{"compound": "2H-zinc sulphide (ZnS)", "system": "at a pressure of 2.5 GPa", "method": "DFT (PBEsol)", "entropy at 298.15 K [J/(mol K)]": 57.98, "measured": "ZnS (cubic, F-43m) at ambient pressure: standard entropy 57.7 J/(mol K) (298 K)"}
{"compound": "δ-Al3Ni2", "space_group": "P-3m1", "method": "DFT (PBEsol)", "entropy at 298.15 K [J/(mol K)]": 117.95, "measured": "standard entropy 136.5 J/(mol K) (δ, 298 K)"}
{"compound": "Ta3HfC4", "space_group": "P4/mmm, No. 123", "method": "DFT (PBEsol)", "entropy at 298.15 K [J/(mol K)]": 163.44}
{"compound": "Hf2TiC3", "space_group": "P-3m1, No. 164", "method": "DFT (PBEsol)", "entropy at 298.15 K [J/(mol K)]": 103.20}
{"compound": "hexagonal molybdenum phosphide (MoP)", "method": "DFT (PBEsol)", "entropy at 298.15 K [J/(mol K)]": 40.98}
{"compound": "AlBAs2", "space_group": "R3m", "method": "PET-OMAD-S (machine-learned potential)", "entropy at 298.15 K [J/(mol K)]": 91.68}
{"compound": "sodium indate (NaInO2)", "space_group": "R-3m, No. 166", "method": "DFT-LDA", "entropy at 298.15 K [J/(mol K)]": 84.84}
{"compound": "Be", "space_group": "P63/mmc", "method": "PET-OMAD-S (machine-learned potential)", "entropy at 298.15 K [J/(mol K)]": 8.966, "measured": "standard entropy 9.5 J/(mol K) (298.15 K)"}
{"compound": "CuIr", "space_group": "P-6m2", "method": "PET-OMAD-S (machine-learned potential)", "entropy at 298.15 K [J/(mol K)]": 71.32}
{"compound": "TlYTe2", "space_group": "R-3m, No. 166", "method": "PET-OMAD-S (machine-learned potential)", "entropy at 298.15 K [J/(mol K)]": 200.48}
{"compound": "GeSi3", "space_group": "P-4m2, No. 115", "method": "PET-OMAD-S (machine-learned potential)", "entropy at 298.15 K [J/(mol K)]": 92.76}
{"compound": "CaPt5", "space_group": "P6/mmm", "method": "PET-OMAD-S (machine-learned potential)", "entropy at 298.15 K [J/(mol K)]": 241.86}
{"compound": "potassium tetrabromoplatinate(II) (K2PtBr4)", "space_group": "P4/mmm, No. 123", "method": "PET-OMAD-S (machine-learned potential)", "entropy at 298.15 K [J/(mol K)]": 330.89}
{"compound": "GaBP2", "space_group": "P3m1, No. 156", "method": "DFT (PBEsol)", "entropy at 298.15 K [J/(mol K)]": 75.44}
{"compound": "AlCu", "space_group": "R-3m, No. 166", "method": "DFT (PBEsol)", "entropy at 298.15 K [J/(mol K)]": 60.34}
{"compound": "CdMgS2", "space_group": "P3m1, No. 156", "method": "PET-OMAD-S (machine-learned potential)", "entropy at 298.15 K [J/(mol K)]": 127.00}
{"compound": "ScAlN2", "space_group": "R-3m, No. 166", "method": "DFT (PBEsol)", "entropy at 298.15 K [J/(mol K)]": 52.88}
{"compound": "lithium niobate (LiNbO3)", "space_group": "P6_3, No. 173", "method": "DFT (PBEsol)", "entropy at 298.15 K [J/(mol K)]": 81.80, "measured": "LiNbO3 (hexagonal, R3c): standard entropy 85.4 J/(mol K) (298 K)"}
{"compound": "NiAs-type vanadium phosphide (VP)", "space_group": "P6_3/mmc, No. 194", "method": "PET-OMAD-S (machine-learned potential)", "entropy at 298.15 K [J/(mol K)]": 38.34}
{"compound": "MgZn2Te3", "space_group": "P3m1, No. 156", "method": "PET-OMAD-S (machine-learned potential)", "entropy at 298.15 K [J/(mol K)]": 243.60}
{"compound": "hexagonal diamond tin (Sn)", "method": "PET-OMAD-S (machine-learned potential)", "entropy at 298.15 K [J/(mol K)]": 45.90, "measured": "Sn (I41/amd): standard entropy 51.2 J/(mol K) (298.15 K, evaluated compilation)"}
{"compound": "KCdBi", "space_group": "P4/nmm, No. 129", "method": "PET-OMAD-S (machine-learned potential)", "entropy at 298.15 K [J/(mol K)]": 152.58}
{"compound": "Al2NP", "space_group": "R3m, No. 160", "method": "PET-OMAD-S (machine-learned potential)", "entropy at 298.15 K [J/(mol K)]": 66.80}
{"compound": "niobium nitride (NbN)", "space_group": "I4_1md, No. 109", "method": "PET-OMAD-S (machine-learned potential)", "entropy at 298.15 K [J/(mol K)]": 31.72, "measured": "NbN (phase not stated): standard entropy 8.25 cal/(mol K) (298 K)"}